With r2SCAN, we obtain for MgSiSe3 (space group R-3) an a-axis length of 6.399 Å, a lattice parameter c of 18.00 Å, a density of 4.518 g/cm^3 and a mean nearest-neighbour distance of 2.502 Å.

Calculations on cubic nickel tin nitride (Ni$_3$SnN) (space group Pm$\bar{3}$m) with r2SCAN yield an a-axis length of 3.867 Å, a density of 8.866 g/cm^3, a mean nearest-neighbour distance of 2.094 Å, a min. N–1NN distance of 1.934 Å and a maximum first-shell bond length around nitrogen of 1.934 Å.

In the lab, HfRh3 (Pm-3m) shows a = 3.912 Å (experimental value quoted from earlier work). With PBEsol, we obtain for HfRh3 (space group Pm-3m) an a-axis length of 3.895 Å.

With r2SCAN, we obtain for tetragonal intermetallic VRuGa (space group I4mm) an a-axis length of 3.013 Å, a lattice parameter c of 8.924 Å, a density of 9.089 g/cm^3 and a mean nearest-neighbour distance of 2.559 Å.

As measured, MnSO4 (Cmcm) has a = 5.267, b = 8.046, c = 6.848 Å (diffraction, on the paper's own axes). With vdW-DF3-opt2, we obtain for α-manganese(II) sulfate an a-axis length of 5.316 Å, a unit-cell edge length b of 8.033 Å and a lattice parameter c of 6.727 Å.

With r2SCAN, we obtain for phosphorus-site germanium (Ge$_{\mathrm{P}}$) in low-temperature monoclinic bismuth(III) phosphate (1-in-4 replacement) an a-axis length of 6.562 Å, a unit-cell edge length b of 7.101 Å, a lattice parameter c of 8.095 Å, an average bond length at the dopant site (4 nearest neighbors) of 1.757 Å and a ΔV/V (per-atom volumes) of 2.247 %.

With r2SCAN, we obtain for tetragonal Hf$_2$CN (space group I4$_1$/amd) an a-axis length of 4.576 Å, a lattice parameter c of 9.208 Å, a density of 13.20 g/cm^3 and a mean nearest-neighbour distance of 2.275 Å.

With r2SCAN, we obtain for rhombohedral intermetallic FeCu$_2$Al$_4$ (space group R3m) an a-axis length of 4.076 Å, a lattice parameter c of 39.71 Å, a density of 5.073 g/cm^3, a mean nearest-neighbour distance of 2.440 Å and a closest interatomic contact involving copper of 2.394 Å.

Calculations on orthorhombic intermetallic WRh$_2$ (space group Immm) with r2SCAN yield an a-axis length of 2.732 Å, a unit-cell edge length b of 3.801 Å, a lattice parameter c of 8.284 Å, a density of 15.04 g/cm^3 and a mean nearest-neighbour distance of 2.710 Å.

Calculations on tetragonal intermetallic Mg$_4$RhNi (space group P4/mmm) with r2SCAN yield an a-axis length of 3.135 Å and a lattice parameter c of 10.20 Å.

In the lab, unstrained RuO4 (monoclinic, C2/c) shows a density of 3.29 g/cm³ (298 K). With r2SCAN+D3(BJ), we obtain for monoclinic ruthenium(VIII) oxide (space group C2/c) (-3% biaxial strain parallel to (100)) an a-axis length of 9.218 Å, a unit-cell edge length b of 4.178 Å, a lattice parameter c of 8.022 Å, a density of 3.937 g/cm^3, a mean nearest-neighbour distance of 1.688 Å and a min. Ru–1NN distance of 1.688 Å.

With HSE06, we obtain for tetragonal copper zinc gallium telluride (CuZn$_2$GaTe$_4$) (space group I$\bar{4}$2m) an a-axis length of 6.107 Å, a lattice parameter c of 12.15 Å, a density of 5.674 g/cm^3, a mean nearest-neighbour distance of 2.623 Å, a min. Ga–1NN distance of 2.642 Å and a maximum first-shell bond length around gallium of 2.642 Å.

Calculations on antimony-site bismuth (Bi$_{\mathrm{Sb}}$) in cubic ScBa$_2$SbO$_6$ (space group Fm$\bar{3}$m) (1-in-4 replacement) with r2SCAN yield an a-axis length of 8.263 Å, an average bond length at the dopant site (6 nearest neighbors) of 2.077 Å and a ΔV/V (per-atom volumes) of 1.535 %.

With r2SCAN, we obtain for trigonal Zr$_5$Ge$_3$O (space group P$\bar{3}$1m) an a-axis length of 8.003 Å and a lattice parameter c of 5.618 Å.

With r2SCAN, we obtain for Zn substituting for Al (next to 6 Al and 6 Ga) in Ga2Al3 (space group R-3m) (1 in 21) an a-axis length of 2.892 Å, a lattice parameter c of 33.89 Å, an average bond length at the dopant site (12 nearest neighbors) of 2.846 Å and a ΔV/V (per-atom volumes) of -0.131 %.

With r2SCAN, we obtain for rhombohedral zirconium titanium vanadium nitride (ZrTi$_2$V$_2$N$_5$) (space group R$\bar{3}$m) an a-axis length of 3.009 Å and a lattice parameter c of 36.83 Å.

Calculations on tetragonal intermetallic Sc$_2$NiAl$_8$ (space group P4/mmm) with r2SCAN yield an a-axis length of 4.111 Å and a lattice parameter c of 10.68 Å.

Measurements on Tl2Cd2(SO4)3 (P213) find a = 10.385 Å (langbeinite). With rVV10, we obtain for cubic thallium cadmium sulfate (space group P2$_1$3) an a-axis length of 10.397 Å.

With r2SCAN, we obtain for palladium-site manganese (Mn$_{\mathrm{Pd}}$) in MnP-type palladium monosilicide (1-in-16 replacement) an a-axis length of 5.563 Å, a unit-cell edge length b of 3.403 Å, a lattice parameter c of 6.151 Å, an average bond length at the dopant site (10 nearest neighbors) of 2.584 Å and a ΔV/V (per-atom volumes) of -1.377 %.

Calculations on orthorhombic intermetallic MnIr$_2$ (space group Cmmm) (+3.6% [010] uniaxial strain) with r2SCAN yield an a-axis length of 3.792 Å, a unit-cell edge length b of 12.04 Å, a lattice parameter c of 3.713 Å, a density of 17.22 g/cm^3, a mean nearest-neighbour distance of 2.654 Å and a min. Ir–1NN distance of 2.653 Å.

With r2SCAN, we obtain for CuHg2InS4 (space group Cm) (-3.6% biaxial strain in the (100) plane) an a-axis length of 15.35 Å, a unit-cell edge length b of 3.893 Å, a lattice parameter c of 6.709 Å, a density of 6.520 g/cm^3, a mean nearest-neighbour distance of 2.375 Å and a min. S–1NN distance of 2.257 Å.

Experimentally, Co2FeGe (Fm-3m) has a = 5.738 Å (298 K). With r2SCAN, we obtain for Heusler Co2FeGe (space group Fm-3m) an a-axis length of 5.711 Å.

In the lab, Ti2Na2As2O (I4/mmm) shows a = 4.07, c = 15.288 Å (anti-K2NiF4 type). Calculations on tetragonal Ti$_2$Na$_2$As$_2$O (space group I4/mmm) with PBE+D3 yield an a-axis length of 4.027 Å and a lattice parameter c of 14.962 Å.

With r2SCAN, we obtain for indium-site lead (Pb$_{\mathrm{In}}$) (next to 2 As and 2 P) in monoclinic Ga$_4$In$_2$PAs$_5$ (space group Cm) (1-in-6 replacement) an a-axis length of 13.58 Å, a unit-cell edge length b of 4.091 Å, a lattice parameter c of 11.67 Å, an average bond length at the dopant site (4 nearest neighbors) of 2.733 Å and a ΔV/V (per-atom volumes) of 1.388 %.

Calculations on tin-site zinc (Zn$_{\mathrm{Sn}}$) (site 1 of 2) in orthorhombic intermetallic Mn$_2$FeSn$_3$ (space group Cmmm) (1-in-18 replacement) with r2SCAN yield an a-axis length of 5.502 Å, a unit-cell edge length b of 9.235 Å, a lattice parameter c of 4.565 Å, an average bond length at the dopant site (6 nearest neighbors) of 2.668 Å and a ΔV/V (per-atom volumes) of -0.685 %.

With r2SCAN, we obtain for tellurium-site selenium (Se$_{\mathrm{Te}}$) (site 2 of 3) in monoclinic Sc$_3$SiTe$_2$ (space group C2/m) (1-in-12 replacement) an a-axis length of 7.010 Å, a unit-cell edge length b of 12.12 Å, a lattice parameter c of 7.078 Å, an average bond length at the dopant site (6 nearest neighbors) of 2.900 Å and a ΔV/V (per-atom volumes) of -1.106 %.

Calculations on iron-site molybdenum (Mo$_{\mathrm{Fe}}$) (next to 3 Co and 9 Ni) in rhombohedral intermetallic Fe$_4$Co$_3$Ni$_9$ (space group R$\bar{3}$m) (doped with 8.33% molybdenum) with PBEsol yield an a-axis length of 4.941 Å, a lattice parameter c of 24.22 Å, an average bond length at the dopant site (12 nearest neighbors) of 2.494 Å and a ΔV/V (per-atom volumes) of 0.805 %.

Calculations on hexagonal intermetallic Ti$_5$In (space group P$\bar{6}$2m) with r2SCAN yield an a-axis length of 5.099 Å, a lattice parameter c of 4.757 Å, a density of 5.489 g/cm^3, a mean nearest-neighbour distance of 2.914 Å, a min. Ti–1NN distance of 2.904 Å and a maximum first-shell bond length around titanium of 2.964 Å.

Experimentally, unstrained Cu2ZnSnSe4 (I-4) has a density of 5.67 g/cm³. Experimentally, unstrained Cu2ZnSnSe4 (tetragonal, I-4) has a = 5.694 Å. With r2SCAN, we obtain for kesterite CZTSe (space group I$\bar{4}$) (-1% biaxial strain parallel to (001)) an a-axis length of 5.642 Å, a lattice parameter c of 11.52 Å, a density of 5.678 g/cm^3, a mean nearest-neighbour distance of 2.434 Å, a min. Cu–1NN distance of 2.405 Å and a maximum first-shell bond length around copper of 2.409 Å.

Calculations on tetragonal cobalt aluminum germanide (CoAlGe) (space group P4/nmm) with r2SCAN yield an a-axis length of 3.986 Å, a lattice parameter c of 5.497 Å, a density of 6.029 g/cm^3 and a mean nearest-neighbour distance of 2.406 Å.

Calculations on orthorhombic Al$_5$Cu$_2$NiCoRu (space group Amm2) (-2.4% [001] uniaxial strain) with PBEsol yield an a-axis length of 3.019 Å, a unit-cell edge length b of 4.069 Å, a lattice parameter c of 19.93 Å, a density of 6.521 g/cm^3, a mean nearest-neighbour distance of 2.480 Å and a min. Co–1NN distance of 2.424 Å.

As measured, KBr (Fm-3m) has a = 6.598 Å (fcc, 298 K). With rVV10, we obtain for B1 potassium bromide an a-axis length of 6.554 Å.